trigonal NaO₆Sb₂Ta (space group P-31c) by r2SCAN => mass density 5.33 g/cc, E_compound − E_competing phases 79 meV per atom, atomisation energy per atom 5.19 eV atom⁻¹
Na2Pd(SeO4)2 (space group P-1) by r2SCAN => mass density 3.76 g/cc, E_compound − E_competing phases 11 meV per atom, atomisation energy per atom 3.70 eV atom⁻¹
monoclinic Br₄HgTl₂ (space group P2₁) by r²SCAN+rVV10 (remark: without LO-TO splitting) => highest-frequency Γ mode without LO–TO splitting 169 cm-1
tetragonal AsNb (space group I4₁md) by MACE-MPA-0 (machine-learned potential) => elastic constant C44 93.50 GPa
C (space group Fd-3m), at 3 GPa by PET-OMAD-S (machine-learned potential) => Hill shear modulus 476.1 GPa, E_Hill 1047 GPa, elastic constant C11 975.9 GPa, elastic constant C12 166.2 GPa, elastic constant C44 530.6 GPa, Poisson's ratio (Voigt–Reuss–Hill average) 0.100 [measured: C (Fd-3m) at ambient pressure: C44 578 GPa (single crystal, 300 K); C (cubic, Fd-3m) at ambient pressure: C12 125 GPa (single crystal); C (diamond, Fd-3m) at ambient pressure: shear modulus 535 GPa (Voigt-Reuss-Hill average), Young's modulus 1140 GPa (indenter), C11 1076 GPa (single crystal, 293 K, ultrasonic), Poisson's ratio 0.07 (298 K)]
trigonal CMoNNb (space group P3m1) by SevenNet-0 (machine-learned potential) => Hill shear modulus 108.7 GPa, E_Hill 294.4 GPa, elastic constant C11 444.6 GPa, elastic constant C12 244.7 GPa, elastic constant C13 257.4 GPa, elastic constant C33 677.7 GPa
tetragonal AuLa₄Pt₂ (space group I-42d) by r2SCAN => V/N 28 Å³ per atom
cubic Cu₆FeGeS₈ (space group F-43m), at 10 GPa by PBEsol => cell parameter a 10.04 angstrom, mass density 5.030 g/cc, average nearest-neighbor distance 2.154 angstrom, shortest S nearest-neighbour distance 2.085 angstrom, longest S bond length in the first coordination shell 2.205 angstrom, relative change in volume ΔV/V_0 -9.017 %